DFT results

Ti<sub>3</sub>NbZn<sub>2</sub> (space group Cmmm) was studied in r²SCAN, where its site moments (Nb) equals 0.06 μB. NiPdIrO<sub>6</sub> (space group P-31c) was studied in r2SCAN+U, where its site moments (Ni) equals -1.63 μB, its site moments (Pd) equals 0.04 μB, its site moments (Ir) equals 0.99 μB and its site moments (O) equals 0.19 μB. Co<sub>2</sub>NiPd<sub>6</sub> (space group Fmmm) was studied in r²SCAN, where its site moments (Co) equals 2.27 μB and its site moments (Ni) equals 1.02 μB. Within r2SCAN+rVV10, C20H14CuO10 (space group P-1) is found to have a site moments (Cu) of 0.72 μB. Within r²SCAN, Ca₃N₆PuU₂ (space group C2/m) is found to have a site moments (U) of 1.27 μB and a site moments (Pu) of 4.23 μB. Within r²SCAN, Rb<sub>3</sub>Na<sub>2</sub>OsO<sub>6</sub> (space group C2/m) is found to have a site moments (Os) of 0.42 μB. Sr<sub>2</sub>CaAlGe<sub>2</sub> (space group Ibam) was studied in r²SCAN, where its site moments (Sr) equals 0.06 μB, its site moments (Ca) equals 0.05 μB and its site moments (Al) equals 0.04 μB. Within r2SCAN+U, Cs<sub>2</sub>NpV<sub>3</sub>F<sub>12</sub> (space group R-3m) is found to have a site moments (Np) of 3.50 μB and a site moments (V) of 2.02 μB. RbSn(SO4)2 (space group P-3) was studied in r²SCAN, where its site moments (Sn) equals 0.23 μB. Within r²SCAN, Sc<sub>2</sub>CoRu<sub>3</sub> (space group R-3m) is found to have a site moments (Sc) of -0.11 μB and a site moments (Co) of 1.46 μB. Within r²SCAN, LiPaVO<sub>5</sub> (space group C2/c) is found to have a site moments (Pa) of 0.07 μB and a site moments (V) of 0.67 μB. Within r²SCAN, RbLiCu<sub>2</sub>(SO<sub>4</sub>)<sub>2</sub>(OH)·H<sub>2</sub>O (space group Cm) is found to have a site moments (Cu) of 0.39 μB. K<sub>3</sub>CeNp<sub>2</sub>Se<sub>6</sub> (space group C2/m) was studied in r2SCAN+rVV10, where its site moments (Ce) equals 1.04 μB and its site moments (Np) equals 3.75 μB. Within r²SCAN, Fe2NiP (space group I-4) is found to have a site moments (Ni) of 0.27 μB and a site moments (P) of -0.06 μB. Within r²SCAN, Nb<sub>2</sub>NiZn<sub>3</sub> (space group P6<sub>3</sub>/mmc) is found to have a site moments (Nb) of 0.31 μB and a site moments (Ni) of 0.33 μB. huntite-type GdAl<sub>3</sub>(BO<sub>3</sub>)<sub>4</sub> was studied in r²SCAN, where its site moments (Gd) equals 6.88 μB. Sc<sub>2</sub>MnRh<sub>3</sub> (space group P-3m1) was studied in r²SCAN, where its site moments (Sc) equals -0.09 μB and its site moments (Mn) equals 4.04 μB. Cs<sub>2</sub>EuBr<sub>4</sub> (space group I4/mmm) was studied in r2SCAN+rVV10, where its site moments (Eu) equals 6.87 μB. BaSr<sub>3</sub>Pd (space group Pm-3m) was studied in r²SCAN, where its site moments (Ba) equals 0.09 μB. Ba<sub>4</sub>BiTe<sub>2</sub> (space group I4<sub>1</sub>/amd) was studied in r2SCAN+rVV10, where its site moments (Ba) equals 0.05 μB and its site moments (Bi) equals -0.03 μB. Within r²SCAN, Hf2MnCu (space group P4/mmm) is found to have a site moments (Hf) of -0.36 μB, a site moments (Mn) of 3.31 μB and a site moments (Cu) of -0.04 μB. CoNi<sub>5</sub> (space group Amm2) was studied in r²SCAN, where its site moments (Co) equals 2.06 μB. Within r²SCAN, LaCoHf2N4 (space group Cmcm) is found to have a site moments (Co) of 1.69 μB. YVF6 (space group Fm-3m) was studied in r2SCAN+U, where its site moments (V) equals 1.55 μB. Within r²SCAN, EuAgTiO<sub>4</sub> (space group Pbcm) is found to have a site moments (Eu) of 5.95 μB. antiperovskite Mn₃AgN (space group No. 221) was studied in r²SCAN, where its site moments (Mn) equals 3.30 μB and its site moments (N) equals -0.07 μB. In experiments on it, the ordered moment is 3.1 μB (powder, for Mn, 4.2 K, neutron diffraction). Na<sub>2</sub>FeOsO<sub>6</sub> (space group C2/m) was studied in r2SCAN+U, where its site moments (Fe) equals 3.93 μB and its site moments (Os) equals -0.36 μB. NiRh<sub>6</sub>Cu (space group C2/m) was studied in r²SCAN, where its site moments (Ni) equals 0.93 μB and its site moments (Cu) equals 0.05 μB. C<sub>12</sub>H<sub>28</sub>N<sub>6</sub>NiO<sub>6</sub> (space group P-1) was studied in r2SCAN+rVV10, where its site moments (Ni) equals 1.55 μB. Within r2SCAN+rVV10, Rb<sub>3</sub>UPu<sub>2</sub>Te<sub>6</sub> (space group C2/m) is found to have a site moments (U) of 2.73 μB and a site moments (Pu) of 5.03 μB. Within r²SCAN, EuSi (space group Cmcm) is found to have a site moments (Eu) of 6.82 μB and a site moments (Si) of -0.05 μB. Within r²SCAN, Np<sub>2</sub>Be<sub>4</sub>AlSi<sub>3</sub> (space group P-4m2) is found to have a site moments (Np) of 3.62 μB.